According to PBEsol+DMFT, tetragonal AlNiCo₂ [P4/mmm] (under 3 GPa) has a γ of 50.04 mJ/(mol K²).

At the PBEsol+DMFT level, tetragonal Co₂KP₂ [I4/mmm] shows a γ of 5.845 mJ/(mol K²).

According to PBEsol+DMFT, Co3AgAl4 [P3m1] has a γ of 53.856 mJ/(mol K²).

At the PBEsol+DMFT level, tetragonal NiPtCo₂ [I4/mmm] shows a γ of 72.04 mJ/(mol K²).

At the PBEsol+DMFT level, orthorhombic AlPt₃CuTi [Amm2] shows a γ of 9.090 mJ/(mol K²).

At the PBEsol+DMFT level, B31 NiSi shows a γ of 1.178 mJ/(mol K²). In experiments on NiSi (Pnma), the Sommerfeld coefficient is 1.73 mJ/(mol K²).

According to PBEsol+DMFT, trigonal V₂Zr₃CN₄ [P3m1] has a γ of 23.35 mJ/(mol K²).

At the PBEsol+DMFT level, tetragonal In₄Co₂Fe [I4/mmm] shows a γ of 28.434 mJ/(mol K²).

At the PBEsol+DMFT level, orthorhombic Ga₂Al₂CoFe₂ [Fmmm] (1:1 superlattice) shows a γ of 7.735 mJ/(mol K²).

According to PBEsol+DMFT, a tetragonal Ni₂YSiP(100) slab [I4mm] (3.9 Å thin film) (remark: doubtful: the k-mesh, or the interpolation on it, may be too coarse) has a γ of 8.510 mJ/(mol K²).

According to PBEsol+DMFT, trigonal WV₂S₄Te₂ [P3m1] has a γ of 30.303 mJ/(mol K²).

According to PBEsol+DMFT, BaVO2H [P4/mmm] has a γ of 28.585 mJ/(mol K²).

According to PBEsol+DMFT, tetragonal CrB [I4₁/amd] has a γ of 2.926 mJ/(mol K²).

At the PBEsol+DMFT level, cubic Zn₂ZrTi [Fm-3m] (same cell size and shape as HfZrZn₂) shows a γ of 2.540 mJ/(mol K²).

At the PBEsol+DMFT level, Hf2TiTe6 [P-3m1] (-1% biaxial strain in the (0001) plane) shows a γ of 7.650 mJ/(mol K²).

According to PBEsol+DMFT, orthorhombic Co₆TaTi₅ [Cmmm] has a γ of 73.73 mJ/(mol K²).